Calculated properties

Crystal; Space group; Method; Result; experiment
Zr4GeN2S; P-6m2; r2SCAN meta-GGA; "shear modulus 78.9 GPa; Young's modulus 206 GPa; Poisson ratio 0.30; density 6.69 g/cm³; hydrostatic bulk modulus 173 GPa; universal anisotropy index 0.82"; -
CuPt2Pd3; P4/mmm; r2SCAN meta-GGA; "shear modulus 61.7 GPa; Young's modulus 168 GPa; Poisson ratio 0.36; density 14.8 g/cm³; hydrostatic bulk modulus 207 GPa; universal anisotropy index 1.0"; -
La6CaSe8; Fm-3m; r²SCAN+rVV10; "shear modulus 33.7 GPa; Young's modulus 86.2 GPa; Poisson ratio 0.28; density 5.64 g/cm³; hydrostatic bulk modulus 65.1 GPa; universal anisotropy index 2.1"; -
Bi7Sb3; R3m; r²SCAN+rVV10; "shear modulus 18.4 GPa; Young's modulus 47.3 GPa; Poisson ratio 0.28; density 8.88 g/cm³; hydrostatic bulk modulus 32.6 GPa; universal anisotropy index 2.6"; -
IrHf6As2; P-62m; r2SCAN meta-GGA; "shear modulus 81.1 GPa; Young's modulus 206 GPa; Poisson ratio 0.27; density 13.5 g/cm³; hydrostatic bulk modulus 149 GPa; universal anisotropy index 0.20"; -
AlPdRhHf; F-43m; r2SCAN meta-GGA; "shear modulus 37.5 GPa; Young's modulus 105 GPa; Poisson ratio 0.41; density 10.9 g/cm³; hydrostatic bulk modulus 186 GPa; universal anisotropy index 2.3"; -
Al5AgNiLa; Imm2; r2SCAN meta-GGA; "shear modulus 58.0 GPa; Young's modulus 145 GPa; Poisson ratio 0.25; density 5.02 g/cm³; hydrostatic bulk modulus 95.9 GPa; universal anisotropy index 0.14"; -
ErH3S3O12-II; -; r2SCAN meta-GGA; "shear modulus 23.0 GPa; Young's modulus 54.2 GPa; Poisson ratio 0.18; density 3.49 g/cm³; hydrostatic bulk modulus 25.7 GPa; universal anisotropy index 1.1"; -
GaZn2Sr5; I4/mcm; r2SCAN meta-GGA; "shear modulus 14.0 GPa; Young's modulus 35.1 GPa; Poisson ratio 0.25; density 3.73 g/cm³; hydrostatic bulk modulus 23.8 GPa; universal anisotropy index 0.17"; -
NbH10C4OS2Cl3; P1; r²SCAN+rVV10; "shear modulus 6.2 GPa; Young's modulus 15.8 GPa; Poisson ratio 0.27; density 2.05 g/cm³; hydrostatic bulk modulus 11.5 GPa; universal anisotropy index 1.0"; -
SnCs2Ge3O9; P6_3/m; r2SCAN meta-GGA; "shear modulus 40.5 GPa; Young's modulus 103 GPa; Poisson ratio 0.27; density 5.09 g/cm³; hydrostatic bulk modulus 72.1 GPa; universal anisotropy index 0.09"; -
SrNiF4; Cmc21; r²SCAN+U; "shear modulus 30.8 GPa; Young's modulus 81.6 GPa; Poisson ratio 0.32; density 4.59 g/cm³; hydrostatic bulk modulus 72.7 GPa; universal anisotropy index 1.2"; -
InSbTe2; R-3m; r²SCAN+rVV10; "shear modulus 26 GPa; Young's modulus 65 GPa"; -
Sn3Rh; Cmce; r2SCAN meta-GGA; "shear modulus 49 GPa; Young's modulus 125 GPa"; -
BiCeSrBaO6; P-1; r2SCAN meta-GGA; "shear modulus 51 GPa; Young's modulus 134 GPa"; -
SnLa5Se4; I4/m; r²SCAN+rVV10; "shear modulus 36.2 GPa; Young's modulus 92.2 GPa; Poisson ratio 0.27; density 6.32 g/cm³; hydrostatic bulk modulus 68.1 GPa; universal anisotropy index 2.2"; -
Co7K9O16; P2; r²SCAN+U; "shear modulus 19 GPa; Young's modulus 50 GPa"; -
V3MgO7; Pnma; r²SCAN+U; "shear modulus 40 GPa; Young's modulus 104 GPa"; -
K2CeP2O8; I4_1/amd; r2SCAN meta-GGA; "shear modulus 22.8 GPa; Young's modulus 61.9 GPa; Poisson ratio 0.36; density 3.25 g/cm³; hydrostatic bulk modulus 73.1 GPa; universal anisotropy index 1.5"; K2CeP2O8 (monoclinic, P21/c): bulk modulus = 52 GPa (high-pressure powder XRD)
SeS2; P1; r²SCAN+rVV10; "shear modulus 5.9 GPa; Young's modulus 14.9 GPa; Poisson ratio 0.26; density 2.81 g/cm³; hydrostatic bulk modulus 10.2 GPa; universal anisotropy index 2.4"; -
Y2Se3O9; P-1; r2SCAN meta-GGA; "shear modulus 25.3 GPa; Young's modulus 64.4 GPa; Poisson ratio 0.27; density 4.33 g/cm³; hydrostatic bulk modulus 43.9 GPa; universal anisotropy index 2.4"; -
Ni7Li3P4; C2/m; r2SCAN meta-GGA; "shear modulus 61 GPa; Young's modulus 161 GPa"; -
SnGaBaH; P3m1; r2SCAN meta-GGA; "shear modulus 32.5 GPa; Young's modulus 77.4 GPa; Poisson ratio 0.19; density 5.59 g/cm³; hydrostatic bulk modulus 39.7 GPa; universal anisotropy index 1.1"; -
Y2Cu4GaSi3; P-4m2; r2SCAN meta-GGA; "shear modulus 63.4 GPa; Young's modulus 162 GPa; Poisson ratio 0.27; density 6.16 g/cm³; hydrostatic bulk modulus 119 GPa; universal anisotropy index 0.67"; -
Ni2PO4F; P2_1/c; r2SCAN meta-GGA; "shear modulus 46 GPa; Young's modulus 117 GPa"; -
ReAuN2; R-3m; r2SCAN meta-GGA; "shear modulus 98 GPa; Young's modulus 260 GPa"; -
Ba2GeS5; Cm; r²SCAN+rVV10; "shear modulus 14.5 GPa; Young's modulus 38.3 GPa; Poisson ratio 0.32; density 3.89 g/cm³; hydrostatic bulk modulus 35.7 GPa; universal anisotropy index 1.4"; -
CsTa26S4; P4/mmm; r2SCAN meta-GGA; "shear modulus 42 GPa; Young's modulus 111 GPa"; -
InPO4; I4_1/amd; r2SCAN meta-GGA; "shear modulus 67.1 GPa; Young's modulus 177 GPa; Poisson ratio 0.32; density 5.28 g/cm³; hydrostatic bulk modulus 151 GPa; universal anisotropy index 1.8"; InPO4 (Cmcm): density = 4.9 g/cm³, bulk modulus = 97 GPa (powder, synchrotron XRD in a diamond anvil cell)
Zn4Ta2O9; P-1; r2SCAN meta-GGA; "shear modulus 54.5 GPa; Young's modulus 144 GPa; Poisson ratio 0.32; density 7.30 g/cm³; hydrostatic bulk modulus 133 GPa; universal anisotropy index 0.49"; -
alpha-SnS; Pnma; r²SCAN+rVV10; "shear modulus 23.3 GPa; Young's modulus 56.6 GPa; Poisson ratio 0.22; density 5.12 g/cm³; hydrostatic bulk modulus 29.4 GPa; universal anisotropy index 1.4"; shear modulus = 23.11 GPa (polycrystal, 97% dense, ultrasonic speeds), Young's modulus = 39.6 GPa (ultrasonic pulse echo), Poisson's ratio = 0.37 (ultrasonic pulse echo), density = 5.08 g/cm³ (288 to 298 K), bulk modulus = 38.68 GPa (polycrystal, 97% dense, ultrasonic speeds)
Hf15AuSr16O48; P-1; r2SCAN meta-GGA; "shear modulus 92 GPa; Young's modulus 233 GPa"; -